Simulation summary

Task: estimate the DFT-PBEsol result for Mg₂AsCl (No. 156) ((0001) in-plane biaxial strain of +2.4%).
Answer: volume per atom 24 Å^3/atom

Q: What does r2SCAN+U give for CrRb₂F₄ (No. 64)?
A: The volume per atom is 18 Å^3/atom.

Task: estimate the r2SCAN+rVV10 result for NaBaLaCl6 (P3).
Answer: volume per atom 26 Å^3/atom

Task: estimate the DFT-PBEsol result for CoCuCs₃O₅ (No. 12).
Answer: volume per atom 23 Å^3/atom

In experiments on SiP2 (Pa-3), the volume is 15.36 Å³/atom (diffraction).
Q: What does DFT-HSE06 give for cubic SiP₂?
A: The volume per atom is 15 Å^3/atom.

Task: estimate the DFT-r2SCAN result for Na2Ir4CdGe3 (P4mm).
Answer: volume per atom 18 Å^3/atom

Task: estimate the r2SCAN+U result for CoAuO2 (P63/mmc).
Answer: volume per atom 11 Å^3/atom

When Rb2Se (Fm-3m) is measured, the volume is 42.97 Å³/atom (diffraction).
Task: estimate the DFT-r2SCAN result for antifluorite Rb2Se (Fm-3m).
Answer: volume per atom 44 Å^3/atom

In experiments on ZnY (Pm-3m), the volume is 22.56 Å³/atom (diffraction).
Task: estimate the revPBE result for B2 ZnY (No. 221).
Answer: volume per atom 23 Å^3/atom

Q: What does DFT-r2SCAN give for SnTa₆Si (No. 200)?
A: The volume per atom is 18 Å^3/atom.

Q: What does r2SCAN+rVV10 give for LaAgCdAs2 (P3m1)?
A: The volume per atom is 24 Å^3/atom.

Q: What does DFT-r2SCAN give for CeCoCu (Pnma)?
A: The volume per atom is 17 Å^3/atom.

As measured, CaS (Fm-3m) has a volume of 23.03 Å³/atom (diffraction).
Task: estimate the DFT (LDA) result for rock salt CaS (No. 225).
Answer: volume per atom 22 Å^3/atom

Task: estimate the r2SCAN+rVV10 result for HgBaTe₂ (No. 62).
Answer: volume per atom 37 Å^3/atom

Q: What does optB86b-vdW give for HfTi₂CN₂ (No. 139)?
A: The volume per atom is 11 Å^3/atom.

As measured, BaMg2Bi2 (P-3m1) has a volume of 33.63 Å³/atom (diffraction).
Task: estimate the DFT (LDA) result for BaMg2Bi2 (P-3m1).
Answer: volume per atom 32 Å^3/atom

Experiment gives MgF2 (P42/mnm) at ambient pressure a volume of 10.87 Å³/atom (diffraction).
Task: estimate the DFT-PBE result for rutile MgF₂ (at 3 GPa).
Answer: volume per atom 11 Å^3/atom

Task: estimate the DFT-r2SCAN result for ThNa₂F₆ (No. 150).
Answer: volume per atom 13 Å^3/atom

Q: What does DFT-r2SCAN give for ZnMnNaGe₂ (No. 129)?
A: The volume per atom is 19 Å^3/atom.

Task: estimate the DFT-r2SCAN result for MgLiSCl (No. 123).
Answer: volume per atom 17 Å^3/atom

Task: estimate the DFT-r2SCAN result for SnIn₆Sc₂C (No. 166).
Answer: volume per atom 23 Å^3/atom

Q: What does DFT-r2SCAN give for ThSmN₂Br (No. 10)?
A: The volume per atom is 21 Å^3/atom.

Q: What does r2SCAN+rVV10 give for OsK₂I₆ (No. 128)?
A: The volume per atom is 37 Å^3/atom.

Q: What does DFT-r2SCAN give for AuPdHf (No. 129)?
A: The volume per atom is 18 Å^3/atom.

Task: estimate the DFT-r2SCAN result for FeMn₃YB (No. 191).
Answer: volume per atom 14 Å^3/atom

Q: What does DFT-r2SCAN give for GaIn₂PSb₂ (No. 119)?
A: The volume per atom is 30 Å^3/atom.

Q: What does r2SCAN+rVV10 give for K2PbMgI6 (R3)?
A: The volume per atom is 43 Å^3/atom.

Q: What does PET-OMAD-S (machine-learned potential) give for Ga2PAs (P3m1)?
A: The volume per atom is 21 Å^3/atom.

Task: estimate the DFT-r2SCAN result for Pb₃Li (No. 221).
Answer: volume per atom 28 Å^3/atom

In experiments on NaCl (Fm-3m), the volume is 22.43 Å³/atom (diffraction).
Q: What does DFT-PBEsol give for rock-salt NaCl (Fm-3m)?
A: The volume per atom is 22 Å^3/atom.

Measurements on Ba2NH (R-3m) find a volume of 23.97 Å³/atom (293 K, diffraction).
Q: What does r2SCAN+rVV10 give for Ba₂NH (No. 164)?
A: The volume per atom is 22 Å^3/atom.

Task: estimate the r2SCAN+U result for Cs₃NiO₆ (No. 2).
Answer: volume per atom 23 Å^3/atom